BaAc₂O₄ in I-42d; GGA-PBE; volume per atom: 18.0 Å3/atom
WMoC₂ in P-6m2; GGA-PBE; volume per atom: 10.5 Å3/atom
2H-WTe2 in P63/mmc, sheet, 2 layers; optB86b-vdW; cleavage energy: 0.42 J/m2
La₂H₂Se in P-3m1; r²SCAN; K_0: 68 GPa
Ni5CuP in P4/mmm; GGA-PBE; enthalpy of formation: -0.21 eV atom⁻¹
TiTaNbNi₉ in P4mm; r²SCAN; theoretical bandgap: 0.00 eV
Cr₅SBr₈ in C2/m, transition: Néel; r2SCAN fit to orders; Weiss temperature θ from a fit to spin-configuration energies: -258 K
ZnIn₂Se₄ in P3m1; HSE06+D3; theoretical bandgap: 0.83 eV [expt.: ZnIn2Se4 (I-4): band gap 1.82 eV]
Ca₃Au₅P₄ in R-3m; r2SCAN+rVV10, from the optical spectrum; Drude plasma frequency: 3.07 eV
Y₄CdTe₃ in Pm-3m; r2SCAN+rVV10; volume per atom: 28.9 Å3/atom
10^19 cm⁻³ Be-doped BP from growth at 1100 °C and anion share 0.5; r2SCAN; log10 of the free hole concentration p in cm⁻³: 18.85; log10 of the solid solubility limit in atoms/cm³: 19.13; thermodynamic supersaturation: -0.0696 eV
NaMgAs in P4/nmm; HSE; theoretical smallest direct gap: 1.80 eV
Cs₃NaAu₄ in P4/mmm; r²SCAN; net magnetization: 0.00 μB/atom
Ni₂MnSe₃ in P6₃/mmc; r2SCAN linear response, Monte Carlo; Néel point calculated by the linear-response method: 586 K
Y₄NiSn₈ in Pmm2; r²SCAN; net magnetization: 0.00 μB/atom
SrZnOSe in P6₃mc; r2SCAN+rVV10; net magnetization: 0.00 μB/atom